DFT results

Within HSE, Mg2HgZn5Se8 (space group P3m1) (-1.5% uniaxial strain along [11-20]) is found to have a lowest ω_opt(Γ) (< 0 if imaginary) of 18.24 cm^-1.
Within MACE-MPA-0 (machine-learned potential), trigonal Ga4NP2Sb (space group #156) (-2% axial strain in the [1-100] direction) is found to have a lowest ω_opt(Γ) (< 0 if imaginary) of 40.81 cm^-1.
Within HSE, tetragonal Pt5GaP (space group #123) is found to have a lowest ω_opt(Γ) (< 0 if imaginary) of 59.29 cm^-1.
Within GGA-PBEsol, Rb2PdF3Cl (space group Amm2) (+2.25% shear strain between [001] and [010]) is found to have a lowest ω_opt(Γ) (< 0 if imaginary) of 66.32 cm^-1.
cubic Hf3Rh (space group #225) (lattice fixed to that of Nb3Rh) was studied in HISS, where its lowest ω_opt(Γ) (< 0 if imaginary) equals 131.2 cm^-1.
rhombohedral YGaCO (space group #166) (uniaxial [1-100] strain of -4.5%, laterally clamped) was studied in r²SCAN, where its lowest ω_opt(Γ) (< 0 if imaginary) equals 89.89 cm^-1, its mean electronic dielectric constant ε_∞ equals 7.436 and its direction-averaged n(0) equals 2.727.
Within r²SCAN, smithsonite (ZnCO3) (space group R-3c) (at 6 GPa) is found to have a lowest ω_opt(Γ) (< 0 if imaginary) of 156.1 cm^-1, an average lattice thermal conductivity at 300 K of 8.315 W m⁻¹ K⁻¹, a lattice thermal conductivity perpendicular to the c axis at 300 K of 8.063 W m⁻¹ K⁻¹, a lattice thermal conductivity κ_L along c at 300 K of 8.818 W m⁻¹ K⁻¹ and a lattice thermal conductivity (κ_xx + κ_yy + κ_zz)/3 at 300 K with one isotope per element of 8.487 W m⁻¹ K⁻¹. In experiments on ZnCO3 (R-3c), the thermal conductivity is 3.47 W/(m K) (polycrystal, 308 K, Birch-type apparatus on machined disks). In experiments on ZnCO3 (R-3c) at ambient pressure, the thermal conductivity is 3.43 W/(m K) (polycrystal, 97% dense, 308 K, steady state).
Within r²SCAN+D3(BJ), triclinic CuC2N2Se2 (space group #2) (lattice fixed to that of CuC2N2S2) is found to have a lowest ω_opt(Γ) (< 0 if imaginary) of 52.80 cm^-1.
hexagonal YHBrI (space group #186) (P = 3 GPa) was studied in r²SCAN+D3(BJ), where its lowest ω_opt(Γ) (< 0 if imaginary) equals 28.16 cm^-1.
monoclinic Zr2Te3SeCl4 (space group #8) (sheared by +4.5% between the [100] and [010] axes) was studied in HSE, where its lowest ω_opt(Γ) (< 0 if imaginary) equals 52.79 cm^-1.
Within LDA, CuNiSn4 (space group R-3m) is found to have a lowest ω_opt(Γ) (< 0 if imaginary) of 67.03 cm^-1.
monoclinic BeCd4Se2Te3 (space group #8) was studied in r²SCAN, where its lowest ω_opt(Γ) (< 0 if imaginary) equals 30.85 cm^-1.